Simulation summary

orthorhombic Mg<sub>2</sub>TiO<sub>2</sub>(BO<sub>3</sub>) in Pbam by r²SCAN+U => maximum spin moment within an atomic sphere 0.69 Bohr magnetons, energy of the lowest competing magnetic order relative to the lowest altermagnetic order -22 meV per magnetic atom
tetragonal Sc<sub>2</sub>WFe<sub>5</sub>B<sub>2</sub> in P4/mbm by r2SCAN => maximum spin moment within an atomic sphere 2.22 Bohr magnetons, energy of the lowest competing magnetic order relative to the lowest altermagnetic order -6.7 meV per magnetic atom
tetragonal Ti<sub>4</sub>TaZn<sub>5</sub> in P4/mmm by r2SCAN => maximum spin moment within an atomic sphere 0.76 Bohr magnetons
monoclinic Na<sub>2</sub>LiMn(CO<sub>3</sub>)(PO<sub>4</sub>) in P2<sub>1</sub>/m by r²SCAN+U => maximum spin moment within an atomic sphere 4.19 Bohr magnetons
VMoPt14 in P4/mmm by r2SCAN => maximum spin moment within an atomic sphere 1.41 Bohr magnetons
rhombohedral K<sub>4</sub>La<sub>3</sub>PaS<sub>8</sub> in R-3m by r²SCAN+rVV10 => maximum spin moment within an atomic sphere 1.16 Bohr magnetons
orthorhombic FrZnMnF<sub>6</sub> in Imma by r²SCAN+U => maximum spin moment within an atomic sphere 3.31 Bohr magnetons, energy of the lowest competing magnetic order relative to the lowest altermagnetic order -0.9 meV per magnetic atom
Ag2OF3 in P-1 by r²SCAN+rVV10 => maximum spin moment within an atomic sphere 0.51 Bohr magnetons
tetragonal K<sub>3</sub>FeO<sub>2</sub> in P4<sub>1</sub>2<sub>1</sub>2 by r2SCAN => maximum spin moment within an atomic sphere 2.50 Bohr magnetons, average spin splitting in the highest 1 eV of occupied states 0.027 eV, average spin splitting in the lowest 1 eV of unoccupied states 0.040 eV, energy of the lowest competing magnetic order relative to the lowest altermagnetic order 0.9 meV per magnetic atom
orthorhombic Hf<sub>4</sub>Fe<sub>3</sub>Ir in Pmmm by r2SCAN => maximum spin moment within an atomic sphere 1.38 Bohr magnetons
monoclinic CoInCrS<sub>3</sub> in P2<sub>1</sub>/m by r2SCAN => maximum spin moment within an atomic sphere 2.63 Bohr magnetons
LiTlPu2S4 in Cmcm by r2SCAN => maximum spin moment within an atomic sphere 4.71 Bohr magnetons
monoclinic Mn<sub>3</sub>P<sub>4</sub> in C2/m by r2SCAN => maximum spin moment within an atomic sphere 2.43 Bohr magnetons
tetragonal BaAgF<sub>4</sub> in I4/mcm by r2SCAN => maximum spin moment within an atomic sphere 0.57 Bohr magnetons, energy of the lowest competing magnetic order relative to the lowest altermagnetic order -2.3 meV per magnetic atom
orthorhombic BaAuCmSe<sub>3</sub> in Cmcm by r²SCAN+rVV10 => maximum spin moment within an atomic sphere 6.74 Bohr magnetons, energy of the lowest competing magnetic order relative to the lowest altermagnetic order -0.7 meV per magnetic atom
NaTi8O13 in P1 by r²SCAN+U => maximum spin moment within an atomic sphere 0.65 Bohr magnetons
tetragonal VNi<sub>2</sub>Pt in I-4m2 by r2SCAN => maximum spin moment within an atomic sphere 0.63 Bohr magnetons
triclinic TlAg<sub>2</sub>MoCl<sub>8</sub> in P-1 by r²SCAN+U+rVV10 => maximum spin moment within an atomic sphere 2.12 Bohr magnetons
monoclinic VSiO<sub>3</sub> in C2/c by r²SCAN+U => maximum spin moment within an atomic sphere 2.25 Bohr magnetons
orthorhombic Zr<sub>3</sub>Co<sub>2</sub>Ga<sub>3</sub> in Cmcm by r2SCAN => maximum spin moment within an atomic sphere 1.10 Bohr magnetons, energy of the lowest competing magnetic order relative to the lowest altermagnetic order -52 meV per magnetic atom
orthorhombic V<sub>2</sub>FePt<sub>3</sub> in Cmmm by r2SCAN => maximum spin moment within an atomic sphere 3.15 Bohr magnetons
orthorhombic Na<sub>2</sub>EuInSb<sub>2</sub> in Pmc2<sub>1</sub> by r²SCAN+rVV10 => maximum spin moment within an atomic sphere 6.88 Bohr magnetons, average spin splitting in the highest 1 eV of occupied states 0.003 eV, average spin splitting in the lowest 1 eV of unoccupied states 0.020 eV, energy of the lowest competing magnetic order relative to the lowest altermagnetic order -0.9 meV per magnetic atom
BaCrSeO6 in C2 by r2SCAN => maximum spin moment within an atomic sphere 1.60 Bohr magnetons
orthorhombic La<sub>3</sub>AlGe<sub>2</sub> in Pnma by r2SCAN => maximum spin moment within an atomic sphere 0.18 Bohr magnetons, average spin splitting in the highest 1 eV of occupied states 0.016 eV, average spin splitting in the lowest 1 eV of unoccupied states 0.023 eV, max. current spin polarization P<sub>max</sub> 19 %, energy of the lowest competing magnetic order relative to the lowest altermagnetic order 1.4 meV per magnetic atom
tetragonal CaCoN in P4<sub>2</sub>/mmc by r2SCAN => maximum spin moment within an atomic sphere 1.40 Bohr magnetons, energy of the lowest competing magnetic order relative to the lowest altermagnetic order -334 meV per magnetic atom
triclinic Na<sub>2</sub>HgZnF<sub>8</sub> in P-1 by r2SCAN => maximum spin moment within an atomic sphere 0.33 Bohr magnetons
orthorhombic CsBa<sub>2</sub>NpO<sub>5</sub> in Immm by r²SCAN+U => maximum spin moment within an atomic sphere 1.85 Bohr magnetons
tetragonal Sc<sub>5</sub>MnCu<sub>4</sub> in P4/mmm by r2SCAN => maximum spin moment within an atomic sphere 3.95 Bohr magnetons
monoclinic Ag<sub>2</sub>HgRuF<sub>8</sub> in P2/m by r2SCAN => maximum spin moment within an atomic sphere 1.14 Bohr magnetons
TiCrAs2 in P-3m1 by r2SCAN => maximum spin moment within an atomic sphere 2.89 Bohr magnetons
cubic Na<sub>4</sub>FeI<sub>6</sub>F in F-43m by r²SCAN+U+rVV10 => maximum spin moment within an atomic sphere 3.94 Bohr magnetons
CeSb in Fm-3m by r²SCAN+rVV10 => maximum spin moment within an atomic sphere 1.02 Bohr magnetons; vs experimental value: ordered moment 2 μB (magnetically ordered phases, for Ce, quoted from earlier experiments)